Calculated properties

crystal, symmetry, case, theory, remark, result, observed
2H-molybdenum diselenide, "P6₃/mmc, hexagonal", "molybdenum-site vanadium, 12.5% V-doped", r2SCAN+D3(BJ), "doubtful: the moment doesn't fit the electron count, so bands are partly filled on this k-mesh", net spin magnetization integrated over the cell 0.688 μB; max. atomic spin moment ms 0.477 μB, -
BaPtZnGe₂, "I4̄m2, tetragonal", -, HSE06 hybrid DFT, -, min. optical phonon freq. at Γ (imag. as negative) 13.22 1/cm, -
CaB2SiO6, R-3, -, r2SCAN meta-GGA, -, V/N 9.5 Å3/atom, -
TlPt₂Se₃, "P3̄m1, trigonal", temperature: 300 K, r2SCAN meta-GGA, -, lattice thermal conductivity along the a axis 3.9 W/(m K); b-axis lattice thermal conductivity 3.9 W/(m K); lattice thermal conductivity κl in the c direction 0.40 W/(m K), -
MnCoAl₂, "I4/mmm, tetragonal", -, r2SCAN meta-GGA, -, shear modulus μ 84 GPa; elastic modulus 210 GPa, -
BiNiSe, "P2₁3, cubic", -, PBEsol + SOC, -, electron–phonon coupling constant λ 0.32; partial λ of the lowest three phonon branches relative to λ_tot 12 %; superconducting transition temperature 0.00 K; anisotropic Tc 0.00 K; renormalized Sommerfeld coefficient γ0(1 + λep) 5.4 mJ/(K² mol of formula units); density of states at the Fermi level for both spins 0.58 per eV per atom, -
hexagonal Li2O2, P63/mmc, "(10-12) surface, ending in O over Li, from the bulk band edges", HSE06 hybrid DFT, -, surface EA 1.83 eV, -
"GaAs(110) on MgSiAs₂(110), lattice match 2", -, -, r2SCAN+rVV10 with dielectric-dependent hybrid r2SCAN band edges, this method missed its lab check, hole barrier from GaAs into MgSiAs₂ 0.61 eV; electron barrier from MgSiAs₂ into GaAs -0.01 eV, -
RaAuSF, P4/nmm, -, MS-PBEl, -, directional harmonic mean hole mass ⟨1/mh*⟩⁻¹ 0.676 mₑ, -
NaP₁₅, "P1̄, triclinic", Hᵢ, r2SCAN+rVV10 with HSE06 band edges, -, zero-phonon line energy E_ZPL for capture of an electron by the defect with charge 0 1.06 eV; reorganization energy for electron capture by the q = 0 defect 0.95 eV, -
Ta₄FeRu₃, "I4/mmm, tetragonal", -, r2SCAN meta-GGA, -, "absorption cross section per particle volume (C_abs/V) for a small sphere immersed in water, 400 to 700 nm 9.1 μm²/μm³; absorption cross section per particle volume (C_abs/V) for a small sphere immersed in water, 700 to 1350 nm 5.1 μm²/μm³", -
CaNiAsN, "P4/nmm, tetragonal", -, r2SCAN meta-GGA, -, "n(N 2p) per atom summed over filled states 4.5; nitrogen 2p band centre (filled states only, Fermi level at zero) -3.41 eV", -
C₂₄H₁₆N₈O₁₂, "P1̄, triclinic", -, r2SCAN+rVV10, -, V/N 10.0 Å3/atom, -
BaY₂MnS₅, "I4/mcm, tetragonal", -, r2SCAN meta-GGA, -, Ba-projected ⟨ωph⟩ 77 1/cm; Y-projected ⟨ωph⟩ 130 1/cm; Mn-projected ⟨ωph⟩ 185 1/cm; S-projected ⟨ωph⟩ 211 1/cm, -
Y₄AgTe₃, "Cmmm, orthorhombic", -, r2SCAN+rVV10, -, absorptive part ε2 of the interband dielectric function averaged from 800 to 2500 nm 21, -
alpha′-gallium(III) sulfide, "Cc, monoclinic", "[001], [010] shear strain component = +2.25%", DFT-LDA, -, theoretical direct band gap 1.732 eV, unstrained Ga2S3 (Cc): band gap = 3.2 eV
MgO (magnesium oxide), -, Sc_Mg-Ti_Mg, r2SCAN meta-GGA, -, Eb (> 0 is attractive) for Sc_Mg⁺ + Ti_Mg²⁺ ⇌ (Sc_Mg–Ti_Mg)³⁺ -0.90 eV; Eb (> 0 is attractive) for Sc_Mg⁺ + Ti_Mg⁺ ⇌ (Sc_Mg–Ti_Mg)²⁺ -0.38 eV; Eb (> 0 is attractive) for Sc_Mg⁺ + Ti_Mg⁰ ⇌ (Sc_Mg–Ti_Mg)⁺ 0.35 eV; Eb (> 0 is attractive) for Sc_Mg⁰ + Ti_Mg⁰ ⇌ (Sc_Mg–Ti_Mg)⁰ 1.19 eV, -
BaSnTeO₆, "P3̄1c, trigonal", temperature: 600 K, r2SCAN meta-GGA, -, median mean free path of heat-carrying phonons 13 nm; median vg (heat carriers) 2.5 km/s; median relaxation time τ of the heat carriers 5.5 ps, -
B20 manganese monogermanide, -, isolated Ga impurity, r2SCAN meta-GGA, it replaces Ge; with a chemical potential of 0.0 eV for the replaced atom, enthalpy of dissolution of the solute from its elemental form -0.25 eV, -
Ba₂TlIn, "Amm2, orthorhombic", -, r2SCAN meta-GGA, -, absorptive part ε2 of the interband dielectric function averaged from 800 to 2500 nm 31, -
CsUSe₂, "P6₃/mmc, hexagonal", -, r2SCAN+rVV10, -, V/N 33.5 Å3/atom, -
PtCu₅, "C2/m, monoclinic", -, r2SCAN meta-GGA, -, mean distance between the copper site and the 12 closest atoms 2.585 Å, -
GaAlSb₂, "I4̄2d, tetragonal", -, r2SCAN+rVV10, -, energy above the ground-state hull 3 meV per atom; energy of cohesion 3.31 eV/atom; crystallographic density Dx 4.90 g/cm3; ΔHf (incl. SOC) -0.217 eV/atom, -
MgCoCrS₄, "Imma, orthorhombic", -, r2SCAN meta-GGA, -, magnitude of the Co quadrupole coupling constant 14.0 MHz; Co NQR frequency ν_NQR (highest line) 2.95 MHz; EFG Vzz (Cr) -1.62 ×10²¹ V/m²; Cr-site field-gradient asymmetry parameter 0.95; magnitude of the Cr quadrupole coupling constant 5.87 MHz; Cr NQR frequency ν_NQR (highest line) 3.34 MHz, -
GaAs(100) contacted by RhGa, -, -, r2SCAN with HSE06 band edges, this method failed its lab check, electron Schottky barrier 0.59 eV; hole Schottky barrier 0.63 eV, -
TlIr(PO₄)₂, "C2/m, monoclinic", -, r2SCAN meta-GGA, -, size of the spin moment per iridium atom with spin-orbit interaction included 0.60 μB, -
Ca₄SiN₄, "P2₁/c, monoclinic", "Hᵢ, in the growth regime where the defect forms most readily", r2SCAN with HSE06 band edges, further charges may be stable, ΔHf (EF = E_VBM + Eg/2) 0.34 eV, -
In (indium), "P4₁32, cubic", -, r2SCAN meta-GGA, -, plasma frequency ωp 5.58 eV; √⟨v_F²⟩ 8.40 ×10⁵ m/s; bulk resistivity × electron mean free path 14.3 ×10⁻¹⁶ Ω m², In (I4/mmm): plasma energy = 10.9 eV (unrestricted Drude plus two-Lorentz fit)
MgPb₂SnSe₄, "P2/m, monoclinic", -, r2SCAN meta-GGA, -, V/N 26.7 Å3/atom, -
Hf5NbN6, R32, "V substituting for Hf (site 2 of 2), 1 in 20", HSE06 hybrid DFT, -, electronic DOS in a window of about ±0.4 eV centered on the Fermi energy 0.240 states/eV per atom, -
Ca5Mg, Cmmm, -, r2SCAN meta-GGA, -, real part of the dielectric function at 633 nm -9.7; imaginary dielectric function ε2(633 nm) 4.7, -
La4AsSe3, Cmmm, -, r2SCAN+rVV10, -, (ρλ)_max (worst transport axis) 18.1 ×10⁻¹⁶ Ω m², -